DFT results

Formula & Symmetry & Theory & Result & lab value \\
\hline
La$_{4}$N$_{5}$Pr & No. 71 & r2SCAN shifted to the HSE06 gap & zero-frequency electronic refractive index 3.27; high-frequency dielectric constant 10.7; optical constant n at 589 nm 2.65; Δn(λ → ∞) 0.015; birefringence Δn at 589 nm 0.005; E$_{onset}$ (direct absorption, α = 1/μm) 0.87 eV & - \\
C18H18Br2N2O2 & P-1 & r2SCAN+rVV10 shifted to the HSE06 gap & zero-frequency electronic refractive index 1.78; high-frequency dielectric constant 3.18; optical constant n at 589 nm 1.83; Δn(λ → ∞) 0.402; birefringence Δn at 589 nm 0.458; Abbe value 23 & - \\
CuDyOSe & No. 129 & r2SCAN shifted to the HSE06 gap & zero-frequency electronic refractive index 2.58; high-frequency dielectric constant 6.68; optical constant n at 589 nm 2.76; Δn(λ → ∞) 0.083; birefringence Δn at 589 nm 0.137; E$_{onset}$ (direct absorption, α = 1/μm) 2.45 eV & - \\
BaCs$_{2}$O$_{7}$U$_{2}$ & No. 139 & r2SCAN+U shifted to the HSE06 gap & zero-frequency electronic refractive index 1.94; high-frequency dielectric constant 3.77; optical constant n at 589 nm 1.98; Δn(λ → ∞) 0.058; birefringence Δn at 589 nm 0.058; Abbe value 34 & - \\
Ba$_{2}$Br$_{2}$Te & No. 164 & r2SCAN+rVV10 shifted to the HSE06 gap & zero-frequency electronic refractive index 2.02; high-frequency dielectric constant 4.09; optical constant n at 589 nm 2.11; Δn(λ → ∞) 0.036; birefringence Δn at 589 nm 0.047; Abbe value 16 & - \\
strontium magnesium tungstate (Sr$_{2}$MgWO$_{6}$) & No. 87 & r2SCAN shifted to the HSE06 gap & zero-frequency electronic refractive index 2.04; high-frequency dielectric constant 4.17; optical constant n at 589 nm 2.10; Δn(λ → ∞) 0.007; birefringence Δn at 589 nm 0.007; Abbe value 26 & - \\
C$_{10}$H$_{14}$N$_{2}$O$_{4}$S & No. 2 & r2SCAN+rVV10 shifted to the HSE06 gap & zero-frequency electronic refractive index 1.70; high-frequency dielectric constant 2.88; optical constant n at 589 nm 1.74; Δn(λ → ∞) 0.346; birefringence Δn at 589 nm 0.407; Abbe value 22 & - \\
BrCl$_{2}$Yb & No. 12 & r2SCAN+rVV10 shifted to the HSE06 gap & zero-frequency electronic refractive index 1.83; high-frequency dielectric constant 3.34; optical constant n at 589 nm 1.92; Δn(λ → ∞) 0.087; birefringence Δn at 589 nm 0.130; Abbe value 7.9 & - \\
defect stannite zinc indium selenide & - & r2SCAN+rVV10 shifted to the HSE06 gap & zero-frequency electronic refractive index 2.60; high-frequency dielectric constant 6.75; optical constant n at 589 nm 2.91; Δn(λ → ∞) 0.045; birefringence Δn at 589 nm 0.142; E$_{onset}$ (direct absorption, α = 1/μm) 1.85 eV & ZnIn2Se4 (I-4): electronic permittivity 6.84 (film, nanostructure, transmittance and reflectance) \\
CsRb2AcF6 & C2/m & r2SCAN shifted to the HSE06 gap & zero-frequency electronic refractive index 1.43; high-frequency dielectric constant 2.03; optical constant n at 589 nm 1.43; Δn(λ → ∞) 0.004; birefringence Δn at 589 nm 0.004; Abbe value 86 & - \\
ordered Sr$_{0.625}$Ca$_{0.375}$Te & No. 166 & r2SCAN+rVV10 shifted to the HSE06 gap & zero-frequency electronic refractive index 2.37; high-frequency dielectric constant 5.62; optical constant n at 589 nm 2.54; Δn(λ → ∞) 0.001; birefringence Δn at 589 nm 0.002; E$_{onset}$ (direct absorption, α = 1/μm) 3.22 eV & - \\
Cl$_{4}$H$_{4}$LuN & No. 15 & r2SCAN+rVV10 shifted to the HSE06 gap & zero-frequency electronic refractive index 1.69; high-frequency dielectric constant 2.85; optical constant n at 589 nm 1.71; Δn(λ → ∞) 0.031; birefringence Δn at 589 nm 0.034; Abbe value 44 & - \\